Calculated properties

With r2SCAN+U, we obtain for CaLaCrVO₆ [#7] an elastic tensor component C11 of 320 GPa, an elastic tensor component C12 of 143 GPa, an elastic tensor component C13 of 136 GPa, an elastic tensor component C22 of 292 GPa, an elastic tensor component C23 of 112 GPa and an elastic tensor component C33 of 324 GPa.
With r2SCAN+rVV10, we obtain for Ba₄Bi₂O [#107] a formation enthalpy of -1.73 eV per atom.
With r2SCAN+rVV10, we obtain for Ca3Sb2 [P-3m1] a Ca root mean square displacement (1D RMSD) at 0 K of 0.058 Å and a Sb root mean square displacement (1D RMSD) at 0 K of 0.043 Å.
Calculations on KBrF₄ [#140] with the Bethe-Salpeter equation (on r2SCAN's bands) yield an E_b^BSE (lowest singlet exciton) of 3.704 eV, an E(S_1) − E(T_1) of 849.4 meV, a splitting between the lowest singlet and the first non-dark singlet of 2124 meV and a first bright exciton energy above S_1 of 2140 meV.
Calculations on CrAmOS₂ [#12] with r2SCAN shifted to the HSE06 gap yield a calculated energy difference ΔE (absorption onset minus band gap) of 0.31 eV, a direct optical absorption coefficient α at λ = 589 nm of 29 per μm and an ideal solar cell efficiency η (thickness L = 0.5 μm, direct absorption) of 23.3 %.
With r2SCAN, we obtain for Ni₅SbAs [#123] a Ni–As nearest-neighbor distance of 2.33 Å, a first-neighbor distance r(Ni–Ni) of 2.60 Å and a Ni–Sb nearest-neighbor distance of 2.60 Å.
With HSE06, we obtain for MoZnInF₆ [#149] a lowest ω_opt(Γ) (< 0 if imaginary) of 49.39 cm^-1.
When unstrained CO2 (Pa-3) is measured, the volume is 14.82 Å³/atom (150 K, diffraction). With rVV10, we obtain for CO₂ [#60] ((100) plane strained biaxially by -1.5%) a cell volume per atom of 14.0 Å3/atom.
Calculations on AlSb(001) covered by NiAs₂ with r2SCAN with HSE06 band edges (remark: this method failed its lab check) yield a φ_Bn of 1.19 eV and a φ_Bp of 0.38 eV.
Calculations on a two-dimensional crystal of ScTeI [#59] (1L nanosheet) with r2SCAN+D3(BJ) yield a cleaving energy of 0.24 J m-2.
With r2SCAN, we obtain for MgMo₂O₇ [#14] a Mo–O nearest-neighbor distance of 1.70 Å and a Mg–O nearest-neighbor distance of 2.03 Å.
Calculations on CoNi₇Si₈ [#2] (T = 600 K) with r2SCAN yield a phonon frequency at 50% of cumulative κ_lat (grain size 100 nm) of 91 cm^-1 and a phonon frequency at 90% of cumulative κ_lat (grain size 100 nm) of 170 cm^-1.
Calculations on KLi₂SbSe₂S₂ [#42] with r2SCAN+D3(BJ) yield a mean electronic dielectric constant ε_∞ of 4.601 and a mean long-wavelength refractive index of 2.145.
Calculations on amorphous Si25Te50Se25 with r2SCAN+rVV10 (remark: a learned potential made the glass) yield an ε_static of 12.5.
With r2SCAN, we obtain for Sc₂ZrTiN₄ [#10] a per-atom electron population of the occupied N(2p) states of 4.2 and a DOS-weighted average of E − E_F over occupied N 2p states of -4.66 eV.
With PET-OMat-S (machine-learned potential), we obtain for Al₅PtNi₂ [#139] a cell volume per atom of 13.6 Å3/atom.
Calculations on LaAu₂Sb [#59] with r2SCAN yield an elastic tensor component C44 of 21.7 GPa, an elastic tensor component C55 of 8.5 GPa and an elastic tensor component C66 of 38.0 GPa.
Calculations on MnGa₂Se₄ [#121] (T = 300 K) with r2SCAN yield a phonon thermal conductivity (κ_ph) of 8.9 W m-1 K-1, a k_L (no isotope scattering) of 9.1 W m-1 K-1, a lattice thermal conductivity κ_L for 100 nm grains of 4.7 W m-1 K-1, a lattice thermal diffusivity (D_lat) of 5.7 mm²/s, an isochoric heat capacity Cv of 1.57 MJ/(m³ K) and an anharmonic phonon linewidth as a percentage of phonon frequency (weighted by heat capacity) of 0.80.
Calculations on InCrI₆ [#5] with r2SCAN+U+rVV10 yield a Cr quadrupolar coupling constant C_Q (absolute value) of 1.13 MHz and a highest NQR transition frequency for Cr of 0.573 MHz.
Calculations on Hf₄SnS₉Se [#156] with SevenNet-l3i5+D3(BJ) (machine-learned potential) yield a cell volume per atom of 22.0 Å3/atom.
Calculations on positive charge carriers (holes) in GeAs₂O₇ [#2] with r2SCAN + SOC (remark: The holes are so heavy that they may hop rather than move in bands, which the calculation assumes) yield a thermoelectric power (TEP) at 300 K with doping of 1e+18 per cubic centimetre of 708 μV/K, a thermoelectric power (TEP) at 300 K with doping of 1e+19 per cubic centimetre of 510 μV/K, a thermoelectric power (TEP) at 300 K with doping of 1e+20 per cubic centimetre of 313 μV/K and a thermoelectric power (TEP) at 300 K with doping of 1e+21 per cubic centimetre of 126 μV/K.
With r2SCAN, we obtain for BP(001) covered by HfN an interfacial energy σ of 0.63 J m-2.
Calculations on In5As3S3 [Pmm2] (at 300 K) with r2SCAN+rVV10 yield a median velocity of phonons carrying heat along the best-conducting direction of 1.6 km/s and a median heat-carrier lifetime in the most thermally conductive direction of 32 ps.
Calculations on TiNbGa₆ [#123] with r2SCAN yield a L* (CIELAB colour) of 78, a CIELAB red-green coordinate a* of -1, a CIELAB b* of -5 and a metric chroma C*_ab of 5.
With r2SCAN, we obtain for Pd₃Cu₂Zn [#123] a shear modulus of elasticity of 59.0 GPa, a modulus of elasticity in tension of 159 GPa, a Poisson's coefficient ν of 0.34, a mass density of 10.6 g/cc, a bulk modulus under hydrostatic loading of 170 GPa and a universal elastic anisotropy index of 2.4.
With r2SCAN, we obtain for Na2SnBrI3 [I4mm] a hole eff. mass (directional harmonic avg.) of 0.142 m_e.
Calculations on WZn₂Ag [#123] with HSE06 yield a calculated energy band gap of 0.00 eV.
Calculations on CdHg₃Zn₃Se₇ [#160] with r2SCAN yield a mass density of 6.557 g/cc, a mean distance to the closest neighbouring atom of 2.541 Å, a unit-cell edge length a of 4.197 Å, a cell length c of 72.89 Å and an average nearest-neighbor distance at the 4-coordinate Se site of 2.585 Å.
With r2SCAN, we obtain for La₂Rh₃IrAs₄ [#115] a DOS(E_F) of 0.54 per eV per atom.
With r2SCAN, we obtain for Na3Ag3ZnCl8 [R-3m] a Zn–Cl nearest-neighbor distance of 2.49 Å, an Ag–Cl nearest-neighbor distance of 2.77 Å and a Na–Cl nearest-neighbor distance of 2.77 Å.
Calculations on Si on Ga's site next to Zr on Ga's site in beta-Ga2O3 [C2/m] with r2SCAN yield a pair binding energy (Si_Ga• + Zr_Ga• -> (Si_Ga-Zr_Ga)••, isolated defects minus complex) of -0.23 eV.
When BaZn (Pm-3m) is measured, a = 4.09 Å (CsCl type). With r2SCAN, we obtain for BaZn [Pm-3m] a mass density of 4.936 g/cc, a mean distance to the closest neighbouring atom of 3.538 Å, a unit-cell edge length a of 4.086 Å and an average nearest-neighbor distance at the 8-coordinate Ba site of 3.538 Å.